Computed values

ClCsFe2O3 (space group R3m) by PBE => maximum local magnetic moment 3.05 μB, magnetization 0.00 T, E(lowest non-FM order) − E(FM) -687 meV per magnetic atom
Cr2F12Li3Na3 (space group Ia-3d) by r2SCAN+U (remark: the magnetic order is undecided) => maximum local magnetic moment 2.42 μB, magnetization 0.30 T
Ba2MoO6W (space group I4/mmm) by r2SCAN+U (remark: the magnetic order is undecided) => maximum local magnetic moment 1.62 μB, magnetization 0.00 T
Al2Rh2V (space group P4mm) by r2SCAN (remark: the magnetic order is undecided) => maximum local magnetic moment 1.44 μB, magnetization 0.00 T, abs(P(EF)) 0.0 %, E(lowest non-FM order) − E(FM) -1.2 meV per magnetic atom
FePSe3 (space group P-1) by r2SCAN+rVV10 => maximum local magnetic moment 3.44 μB, magnetization 0.00 T; vs lab value: FePSe3 (R-3): ordered moment = 4.2 μB (for Fe, 1.5 K, neutron powder diffraction)
CeGa2Ir (space group Cmcm) by r2SCAN (remark: the magnetic order is undecided) => maximum local magnetic moment 0.60 μB, magnetization 0.00 T, abs(P(EF)) 0.0 %, E(lowest non-FM order) − E(FM) -3.2 meV per magnetic atom
Cl2Mn2O (space group Fdd2) by r2SCAN+U => maximum local magnetic moment 4.07 μB, magnetization 0.00 T, E(lowest non-FM order) − E(FM) -58.9 meV per magnetic atom
Li2MgCr2O5 (space group C2) by r2SCAN+U => maximum local magnetic moment 2.43 μB, magnetization 0.00 T, E(lowest non-FM order) − E(FM) -39.6 meV per magnetic atom
CuF6Mn2 (space group P42/mnm) by r2SCAN+U (remark: the magnetic order is undecided) => maximum local magnetic moment 4.20 μB, magnetization 0.92 T, E(lowest non-FM order) − E(FM) -37.8 meV per magnetic atom
NiPtSr (space group Imma) by r2SCAN => maximum local magnetic moment 0.25 μB, magnetization 0.05 T, abs(P(EF)) 2 %, E(lowest non-FM order) − E(FM) 1 meV per magnetic atom
VO(OH) (space group Pmn21) by r2SCAN => maximum local magnetic moment 1.54 μB, magnetization 0.71 T, abs(P(EF)) 100 %, E(lowest non-FM order) − E(FM) 18 meV per magnetic atom
CrO4V2 (space group I41/amd) by r2SCAN => maximum local magnetic moment 2.95 μB, magnetization 1.28 T, abs(P(EF)) 100 %, E(lowest non-FM order) − E(FM) 10 meV per magnetic atom
FeKO6Pb2 (space group Pm) by r2SCAN+U => maximum local magnetic moment 3.99 μB, magnetization 0.00 T, E(lowest non-FM order) − E(FM) -2 meV per magnetic atom
Ca2Fe2O5 (space group Pmm2) by r2SCAN+U => maximum local magnetic moment 3.71 μB, magnetization 0.00 T, E(lowest non-FM order) − E(FM) -343 meV per magnetic atom; vs lab value: Ca2Fe2O5 (Pnma): ordered moment = 4.5 μB (for Fe, 4.2 K)
Sr2MnO3Cl (space group P4/nmm) by PBE+U (remark: the magnetic order is undecided) => maximum local magnetic moment 3.44 μB, magnetization 0.41 T, abs(P(EF)) 100 %, E(lowest non-FM order) − E(FM) 0.0 meV per magnetic atom
AsCoO4 (space group P3121) by r2SCAN+U => maximum local magnetic moment 2.90 μB, magnetization 0.00 T, E(lowest non-FM order) − E(FM) -3 meV per magnetic atom
Fe2La2O3Te2 (space group I4/mmm) by r2SCAN => maximum local magnetic moment 3.20 μB, magnetization 0.00 T, E(lowest non-FM order) − E(FM) -24.9 meV per magnetic atom
FGT (space group P63/mmc) by r2SCAN (remark: the magnetic order is undecided) => maximum local magnetic moment 2.80 μB, magnetization 0.68 T, abs(P(EF)) 28 %, E(lowest non-FM order) − E(FM) 4 meV per magnetic atom; vs lab value: ordered moment = 1.625 μB (for Fe, saturation moment per Fe at 0 K), saturation moment per atom = 0.7391 μB (2 K, vibrating-sample magnetometry)
NaVO2 (space group R-3m) by r2SCAN+U => maximum local magnetic moment 1.52 μB, magnetization 0.00 T, E(lowest non-FM order) − E(FM) -45 meV per magnetic atom; vs lab value: NaVO2 (C2/m): ordered moment = 0.98 μB (powder, for V)
AsFe2GeTi2 (space group Pmc21) by r2SCAN => maximum local magnetic moment 2.48 μB, magnetization 0.00 T, abs(P(EF)) 0.0 %, E(lowest non-FM order) − E(FM) -15 meV per magnetic atom
inverse Heusler CoFe2Ge by r2SCAN => maximum local magnetic moment 2.84 μB, magnetization 1.48 T, abs(P(EF)) 40 %, E(lowest non-FM order) − E(FM) 98 meV per magnetic atom; vs lab value: saturation moment per atom = 1.25 μB (polycrystal, 5 K, SQUID magnetometry at 5 T)
VBr4 (space group P-43m) by r2SCAN+U+rVV10 => maximum local magnetic moment 1.00 μB, magnetization 0.00 T, E(lowest non-FM order) − E(FM) -2 meV per magnetic atom
TeTi3 (space group Pm-3m) by r2SCAN => maximum local magnetic moment 0.46 μB, magnetization 0.00 T, abs(P(EF)) 0.0 %, E(lowest non-FM order) − E(FM) -4 meV per magnetic atom
Na4IrO4 (space group I4/m) by r2SCAN => maximum local magnetic moment 1.17 μB, magnetization 0.00 T, E(lowest non-FM order) − E(FM) -9 meV per magnetic atom